With DD-r²SCANH with spin-orbit coupling, we obtain for orthorhombic ZrSnS$_{3}$ (Pnma) an excess of the smallest direct bandgap over the fundamental bandgap at the DD-r2SCANH level of 0.00 eV.

With HSE06, we obtain for orthorhombic La$_{5}$BiSb$_{4}$ (Immm) a calculated energy band gap of 0.00 eV.

With r2SCAN, we obtain for Sr3PdBi2 (Pnma) a magnetic moment of 0.00 μB/atom.

With r2SCAN, we obtain for orthorhombic NaNpO$_{2}$(CO$_{3}$) (Pmn2$_{1}$) a mean on-site force constant Φ$_{ii}$ of Na of 40 N/m, a mean on-site force constant Φ$_{ii}$ of Np of 609 N/m, a mean on-site force constant Φ$_{ii}$ of C of 908 N/m and a mean on-site force constant Φ$_{ii}$ of O of 328 N/m.

With PBEsol, we obtain for trigonal RbGeSbBr$_{6}$ (P312) (ε_[0001] = -1%, uniaxial) a lowest zone-center optical phonon frequency (negative if imaginary) of 12.71 cm^-1, a direction-averaged optical dielectric constant of 4.100 and an orientationally averaged refractive index in the long-wavelength limit of 2.025.

With r²SCAN+D4, we obtain for orthorhombic BiZr$_{4}$Te$_{3}$ (Pmmn) an elastic shear modulus of 32 GPa and a Young's modulus E of 78 GPa.

With r²SCAN+rVV10, we obtain for rhombohedral RaThAs$_{2}$ (R$\bar{3}$m) an in-plane (ab) hole effective mass of 0.53 m₀ and an effective hole mass along the crystallographic c axis of 0.94 m₀.

Calculations on hole-type charge carriers in trigonal ScInSnF$_{6}$ (P3m1) with HSE06+SOC (remark: The holes are so heavy that they may hop rather than move in bands, which the calculation assumes) yield a max. power factor/τ (T = 300 K) of 9.9 ×10¹⁰ W/(m K² s), a max. power factor/τ (T = 600 K) of 12 ×10¹⁰ W/(m K² s) and a max. power factor/τ (T = 900 K) of 11 ×10¹⁰ W/(m K² s).

With r2SCAN, we obtain for hcp Tc a V$_{zz}$(Tc) of -1.79 ×10²¹ V/m², a Tc-site field-gradient asymmetry parameter of 0.00, a magnitude of the Tc quadrupole coupling constant of 5.57 MHz and a Tc NQR frequency ν$_{NQR}$ (highest line) of 0.928 MHz. Experimentally, it has a quadrupole coupling of 5.716 MHz (for Tc, for ⁹⁹Tc, at 293 K, by nuclear magnetic resonance, on a polycrystal).

With r²SCAN+SOC, we obtain for electrons in Ga8SbAs7 (F-43m) (remark: The undoped crystal's own electrons and holes change the coefficient by 10 μV/K or more up to 10¹⁸ per cm³ at 900 K, and the second set's often at heavier doping and lower temperature too. Those values hang on the gap, and on giving electrons and holes the same relaxation time. r2SCAN usually makes a gap too narrow. HSE06 gives these bands a gap of 0.83 eV) a max. power factor/τ (T = 300 K) of 1.7 ×10¹⁰ W/(m K² s), a max. power factor/τ (T = 600 K) of 10 ×10¹⁰ W/(m K² s) and a max. power factor/τ (T = 900 K) of 27 ×10¹⁰ W/(m K² s).

Calculations on tetragonal La$_{2}$MnCo$_{3}$P$_{4}$ (P$\bar{4}$m2) with HSE06 yield a lowest zone-center optical phonon frequency (negative if imaginary) of 106.3 cm^-1.

Calculations on an In$_{0.375}$Al$_{0.5625}$Ga$_{0.0625}$N/GaN heterostructure, strained to ZnO (10$\bar{1}$0) with HSE06+SOC yield a calculated energy gap of In$_{0.375}$Al$_{0.5625}$Ga$_{0.0625}$N of 2.772 eV and a calculated energy gap of GaN of 3.047 eV.

With r²SCAN+rVV10, we obtain for I4/mmm Ba$_{4}$Sb$_{2}$O(001) with a P6$_{3}$/mmc Ti$_{2}$AlC(0001) overlayer a minimum interfacial distance of 2.65 angstrom and an interface dipole (ID) of 2.47 eV.

With r2SCAN, we obtain for a neutral Sc vacancy in ScAl7N8 (Cm) (Sc-rich) an E$_{f}$ (unrelaxed) of 9.58 eV and a ΔM$_{net}$ of 3 μ_B.

With r2SCAN, we obtain for the (001) orthorhombic CaNi$_{5}$Si$_{2}$ surface (Immm) (treated as non-magnetic) a work function Φ of 3.02 eV.

Calculations on cubic AgCoP (F$\bar{4}$3m) (in the unit cell of RhCoP) with r2SCAN yield a magnetic moment of 0.42 μB/atom.